bismuth thiophosphate [Ibca]; r2SCAN0; atomic volume 24.8 Å3/atom; vs lab value: volume 24.13 Å³/atom (diffraction)
Fr2AsOF5 [I4mm], at 3 GPa; PET-MAD-S 1.6 (machine-learned potential); atomic volume 19.1 Å3/atom
ordered In1.5Ga0.5O3 [R-3], no spin; r²SCAN; atomic volume 12.2 Å3/atom
intermetallic NbZnGa2 [I-4m2]; r²SCAN; atomic volume 15.6 Å3/atom
fluorite-type titanium hydride; vdW-DF3-opt2; atomic volume 7.1 Å3/atom; vs lab value: volume 7.25 Å³/atom (diffraction)
cubic CaNbO3; MACE-MPA-0 (machine-learned potential); atomic volume 13.2 Å3/atom
chromium manganese gold nitride (Cr2MnAuN) [Pmm2]; r²SCAN; atomic volume 13.0 Å3/atom
barium sulfide (Ba3S) [Cmme]; HSEsol+SOC; atomic volume 43.1 Å3/atom
AgZrNSe [Pmn2_1]; r²SCAN; atomic volume 18.8 Å3/atom
La2CuSiN [P21/m]; r²SCAN; atomic volume 21.1 Å3/atom
intermetallic La3Pt7Au2 [R-3m]; r²SCAN; atomic volume 19.8 Å3/atom
silver tungsten sulfide [I-42m]; rVV10; atomic volume 24.7 Å3/atom